{"compound": "AuLuSi", "space_group": "P-6m2", "method": "HSE06 with spin–orbit coupling", "intrinsic Seebeck coefficient at room temperature with DOS scattering [uV/K]": 52, "intrinsic Seebeck coefficient at 600 K with DOS scattering [uV/K]": 66, "intrinsic Seebeck coefficient at 900 K with DOS scattering [uV/K]": 62}
{"compound": "AlInF6", "space_group": "R-3", "system": "T = 300 K", "method": "r2SCAN meta-GGA", "median mean free path of heat carriers [nm]": 30, "median group velocity of heat-carrying phonons [km/s]": 3.2, "median lifetime of the phonons responsible for heat conduction [ps]": 9.0}
{"compound": "alfredopetrovite (Al2(SeO3)3·6H2O)", "method": "HSE06 hybrid DFT", "calculated Eg^dir [eV]": 6.42, "calculated Eg^SOC [eV]": 6.41}
{"compound": "Ruddlesden–Popper Hf2Ba3S7", "space_group": "I4/mmm", "method": "HSE06 with spin–orbit coupling", "intrinsic Seebeck coefficient at 900 K [uV/K]": -662}
{"compound": "Fe4NbHf2Ge4", "space_group": "Immm", "system": "magnetic ordering: ferromagnetic", "method": "DFT (PBEsol)", "DOS near EF (about ±0.4 eV) [states/eV per atom]": 0.885, "spin polarization near the Fermi level [%]": -29.46, "maximum local spin moment [μB]": 1.226}
{"compound": "Rb3YCl6", "space_group": "C2/c", "method": "r2SCAN+rVV10", "Rb 4p electron count per atom (filled states)": 6.0, "occupied Rb 4p band center relative to the valence band maximum [eV]": -8.48, "Y 4d electron count per atom (filled states)": 1.6, "Cl 3p electron count per atom (filled states)": 5.6, "occupied Cl 3p band center relative to the valence band maximum [eV]": -1.05}
{"compound": "Cu2ErSi2", "space_group": "I4/mmm", "method": "r2SCAN meta-GGA", "average Bader volume of Er [Å^3]": 15.2, "average Bader volume of Cu [Å^3]": 13.7, "average Bader volume of Si [Å^3]": 16.9}
{"compound": "MoNb2Sr3O9", "space_group": "P-3m1", "method": "r2SCAN+U", "remark": "has imaginary modes; without LO-TO splitting", "highest Γ-point phonon frequency [cm^-1]": 796}
{"compound": "MgSc2S4 (100)/MgSb2O6 (001) interface", "method": "r2SCAN+rVV10 with HSE06 band edges", "valence band offset Ev(MgSc2S4) − Ev(MgSb2O6) [eV]": 1.30, "conduction band offset Ec(MgSc2S4) − Ec(MgSb2O6) [eV]": 0.632}
{"compound": "ZnRuBa2N", "space_group": "P4/mmm", "method": "r2SCAN+rVV10", "Ba 5p electron count per atom (filled states)": 6.0, "occupied Ba 5p band centre relative to EF [eV]": -13.44, "Ru 4d electron count per atom (filled states)": 7.2, "occupied Ru 4d band centre relative to EF [eV]": -1.83, "Zn 3d electron count per atom (filled states)": 10, "occupied Zn 3d band centre relative to EF [eV]": -7.48}
{"compound": "Ru4LaP12", "space_group": "Im-3", "lab value": "bulk modulus = 170 GPa (synchrotron powder XRD in diamond anvil cell to 10 GPa)", "method": "HSE06 hybrid DFT", "bulk modulus B0 [GPa]": 185}
{"compound": "KCrS3", "space_group": "Immm", "method": "r2SCAN+rVV10", "energy above the convex hull [meV atom⁻¹]": 196, "crystal binding energy relative to isolated atoms [eV/atom]": 3.63, "theoretical density [g cm⁻³]": 2.52}